Simulation summary

As measured, TiN (Fm-3m) has a C44 of 163 GPa (cubic). We ran LAK on rock-salt TiN and found that its c33 is 602 GPa, its c44 is 173 GPa and its c66 is 173 GPa.

When trigonal RuCuNiAl3 (space group P3m1) is calculated with PBEsol, the c33 is 324.5 GPa, the c44 is 38.30 GPa, the free-carrier plasma energy averaged over all directions is 5.333 eV, the intraband plasma energy for polarisation parallel to the basal plane is 5.330 eV, the free-carrier plasma energy in the c direction is 5.340 eV and the ρ_0λ averaged over transport directions is 9.511 10⁻¹⁶ Ω m².

When tetragonal TaTiRu6 (space group P4/mmm) is calculated with PBEsol, the c33 is 391.2 GPa, the c44 is 162.0 GPa, the Hill-averaged Poisson ratio is 0.315, the longitudinal sound velocity v_l (polycrystalline) is 6.049 km/s, the speed of sound (shear waves, polycrystal) is 3.143 km/s and the Debye temperature Θ_D from the average sound velocity is 434.0 K.

When trigonal SrScPt2Ga2 (space group P-3m1) is calculated with PBEsol, the c33 is 98.41 GPa, the c44 is 21.20 GPa, the free-carrier plasma energy averaged over all directions is 4.645 eV, the intraband plasma energy for polarisation parallel to the basal plane is 5.328 eV, the free-carrier plasma energy in the c direction is 2.820 eV and the ρ_0λ averaged over transport directions is 13.31 10⁻¹⁶ Ω m².

When hexagonal ZrO is calculated with r²SCAN, the c33 is 380.4 GPa, the c44 is 138.9 GPa, the Hill-averaged Poisson ratio is 0.250, the longitudinal sound velocity v_l (polycrystalline) is 7.413 km/s, the speed of sound (shear waves, polycrystal) is 4.282 km/s and the Debye temperature Θ_D from the average sound velocity is 603.7 K.

When rhombohedral CsBiSTe (space group R3m) is calculated with HSE06, the c33 is 55.84 GPa, the c44 is 18.20 GPa, the Hill-averaged Poisson ratio is 0.275, the longitudinal sound velocity v_l (polycrystalline) is 3.017 km/s, the speed of sound (shear waves, polycrystal) is 1.680 km/s and the Debye temperature Θ_D from the average sound velocity is 169.5 K.

When ThO2 (Fm-3m) is measured, the C44 is 79.7 GPa (cubic, single crystal, 298 K). When fluorite ThO2 is calculated with PBE0, the c33 is 384 GPa, the c44 is 79.1 GPa and the c66 is 79.1 GPa.

When orthorhombic NaOsO3 (space group Pnma) is calculated with HSEsol, the c33 is 289 GPa, the c44 is 79.0 GPa and the c66 is 83.5 GPa.

We ran HSE06 on tetragonal Ag4NiAu (space group P4/mmm) and found that its c33 is 125.0 GPa, its c44 is 49.84 GPa, its Hill-averaged Poisson ratio is 0.367, its longitudinal sound velocity v_l (polycrystalline) is 3.604 km/s, its speed of sound (shear waves, polycrystal) is 1.650 km/s and its Debye temperature Θ_D from the average sound velocity is 218.0 K.

When In2Ga2SbAs3 (space group P3m1) is calculated with PBEsol, the c33 is 120.1 GPa, the c44 is 24.06 GPa, the Hill-averaged Poisson ratio is 0.280, the theoretical Vickers hardness (H_v, empirical model) is 4.410 GPa, the longitudinal sound velocity v_l (polycrystalline) is 4.158 km/s and the speed of sound (shear waves, polycrystal) is 2.299 km/s.

We ran r²SCAN on rhombohedral InGa3P2As2 (space group R3m) (pressure: 8 GPa) and found that its c33 is 203.0 GPa, its c44 is 37.94 GPa, its Hill-averaged Poisson ratio is 0.314, its longitudinal sound velocity v_l (polycrystalline) is 5.623 km/s, its speed of sound (shear waves, polycrystal) is 2.931 km/s and its Debye temperature Θ_D from the average sound velocity is 354.5 K.

When La3Ag2Al (space group P-3m1) is calculated with PBEsol, the c33 is 93.26 GPa, the c44 is 14.86 GPa, the free-carrier plasma energy averaged over all directions is 3.085 eV, the intraband plasma energy for polarisation parallel to the basal plane is 3.041 eV, the free-carrier plasma energy in the c direction is 3.173 eV and the ρ_0λ averaged over transport directions is 17.39 10⁻¹⁶ Ω m².

When hexagonal NaMg5 (space group P6/mmm) is calculated with HSE06, the c33 is 69.60 GPa, the c44 is 17.54 GPa, the Hill-averaged Poisson ratio is 0.201, the longitudinal sound velocity v_l (polycrystalline) is 5.947 km/s, the speed of sound (shear waves, polycrystal) is 3.639 km/s and the Debye temperature Θ_D from the average sound velocity is 398.3 K.

When hexagonal LaN (space group P63/mmc) is calculated with PBEsol, the c33 is 193.1 GPa, the c44 is 51.91 GPa and the Hill-averaged Poisson ratio is 0.410.

We ran PBEsol on Li2AgSbS4 (space group I-42m) and found that its c33 is 42.00 GPa, its c44 is 16.20 GPa, its Hill-averaged Poisson ratio is 0.348, its longitudinal sound velocity v_l (polycrystalline) is 3.974 km/s, its speed of sound (shear waves, polycrystal) is 1.918 km/s and its Debye temperature Θ_D from the average sound velocity is 230.0 K.

In experiments on Na2S (Fm-3m), the C44 is 21.3 GPa (antifluorite). When cubic Na2S is calculated with optB88-vdW, the c33 is 55.8 GPa, the c44 is 18.4 GPa and the c66 is 18.4 GPa.

We ran HSE06 on theta-CuAl2 (space group I4/mcm) and found that its c33 is 210 GPa, its c44 is 12.7 GPa and its c66 is 55.8 GPa.

When ZrB2 (P6/mmm) is measured, the C33 is 436 GPa (single crystal, 300 K, rectangular parallelepiped resonance), the C44 is 247.5 GPa (single crystal, 300 K) and the C66 is 255.4 GPa (single crystal, 300 K, rectangular parallelepiped resonance). We ran optB86b-vdW on AlB2-type ZrB2 (space group P6/mmm) and found that its c33 is 434 GPa, its c44 is 254 GPa and its c66 is 252 GPa.

We ran r²SCAN on LiCrGe2O6 pyroxene and found that its c33 is 172 GPa, its c44 is 62.8 GPa and its c66 is 72.6 GPa.

When Ta3W2CN4 (space group P3m1) is calculated with r²SCAN, the c33 is 825.4 GPa, the c44 is 218.9 GPa, the Hill-averaged Poisson ratio is 0.234, the longitudinal sound velocity v_l (polycrystalline) is 6.725 km/s, the speed of sound (shear waves, polycrystal) is 3.963 km/s and the Debye temperature Θ_D from the average sound velocity is 595.1 K.

When tetragonal Nb5W3 (space group P4/mmm) is calculated with PBEsol, the c33 is 352.4 GPa, the c44 is 47.74 GPa, the Hill-averaged Poisson ratio is 0.370, the longitudinal sound velocity v_l (polycrystalline) is 4.997 km/s, the speed of sound (shear waves, polycrystal) is 2.271 km/s and the Debye temperature Θ_D from the average sound velocity is 298.1 K.

In the lab, InN (P63mc) shows a C33 of 265 GPa (film, grazing-incidence inelastic x-ray scattering), a C44 of 55 GPa (film, grazing-incidence inelastic x-ray scattering) and a C66 of 58 GPa (film, grazing-incidence inelastic x-ray scattering). We ran BLYP on wurtzite InN (space group P63mc) and found that its c33 is 196 GPa, its c44 is 47.7 GPa and its c66 is 54.9 GPa.

We ran r²SCAN on Ca2Ir4ZnGe3 (space group P-4m2) and found that its c33 is 209.8 GPa, its c44 is 41.71 GPa, its Hill-averaged Poisson ratio is 0.358, its longitudinal sound velocity v_l (polycrystalline) is 4.464 km/s, its speed of sound (shear waves, polycrystal) is 2.102 km/s and its Debye temperature Θ_D from the average sound velocity is 269.6 K.

Experimentally, MgAg (Pm-3m) has a C44 of 51.7 GPa (beta', single crystal, 77 K). We ran HSEsol on B2 MgAg and found that its c33 is 88.9 GPa, its c44 is 55.5 GPa and its c66 is 55.5 GPa.

We ran r²SCAN on CaCdPH (space group R-3m) (on the lattice of CaZnPH) and found that its c33 is 110.8 GPa, its c44 is 54.27 GPa, its Hill-averaged Poisson ratio is 0.278, its longitudinal sound velocity v_l (polycrystalline) is 5.796 km/s, its speed of sound (shear waves, polycrystal) is 3.212 km/s and its Debye temperature Θ_D from the average sound velocity is 417.4 K.

When hexagonal CsAcTe2 (space group P63/mmc) is calculated with PBEsol, the c33 is 39.78 GPa, the c44 is 15.44 GPa, the Hill-averaged Poisson ratio is 0.274, the longitudinal sound velocity v_l (polycrystalline) is 2.711 km/s, the speed of sound (shear waves, polycrystal) is 1.512 km/s and the Debye temperature Θ_D from the average sound velocity is 141.7 K.

When BaAg2S2 (space group I4/mmm) is calculated with PBEsol, the c33 is 101.7 GPa, the c44 is 18.42 GPa, the Hill-averaged Poisson ratio is 0.329, the longitudinal sound velocity v_l (polycrystalline) is 3.929 km/s, the speed of sound (shear waves, polycrystal) is 1.986 km/s and the Debye temperature Θ_D from the average sound velocity is 238.1 K.

We ran PBEsol on tetragonal Y3CuNi2 (space group P4/mmm) and found that its c33 is 147.0 GPa, its c44 is 35.03 GPa, its Hill-averaged Poisson ratio is 0.313, its longitudinal sound velocity v_l (polycrystalline) is 4.609 km/s, its speed of sound (shear waves, polycrystal) is 2.405 km/s and its Debye temperature Θ_D from the average sound velocity is 299.9 K.

We ran r²SCAN on LaAu4Al3 (space group P4/mmm) and found that its c33 is 170.3 GPa, its c44 is 26.64 GPa, its Hill-averaged Poisson ratio is 0.370, its longitudinal sound velocity v_l (polycrystalline) is 3.670 km/s, its speed of sound (shear waves, polycrystal) is 1.669 km/s and its Debye temperature Θ_D from the average sound velocity is 206.2 K.

As measured, Tl (P63/mmc) has a C33 of 52.8 GPa (single crystal, 300 K, ultrasonic pulse-echo), a C44 of 7.3 GPa (hexagonal, single crystal, 298 K) and a C66 of 2.7 GPa (hexagonal, single crystal, 298 K). We ran r2SCAN+D3 on α-Tl and found that its c33 is 57.0 GPa, its c44 is 8.3 GPa and its c66 is 3.6 GPa.

We ran PBEsol on hexagonal BaCo3Pb2 (space group P6/mmm) and found that its c33 is 170.6 GPa, its c44 is 52.58 GPa, its ω_max(Γ) of the simulation cell is 235.1 cm⁻¹, its Hill-averaged Poisson ratio is 0.273, its longitudinal sound velocity v_l (polycrystalline) is 3.877 km/s and its speed of sound (shear waves, polycrystal) is 2.167 km/s.

When tetragonal IrNiIn4 (space group P4/mmm) is calculated with PBEsol, the c33 is 162.6 GPa, the c44 is 36.35 GPa, the Hill-averaged Poisson ratio is 0.343, the longitudinal sound velocity v_l (polycrystalline) is 3.980 km/s, the speed of sound (shear waves, polycrystal) is 1.945 km/s and the Debye temperature Θ_D from the average sound velocity is 238.9 K.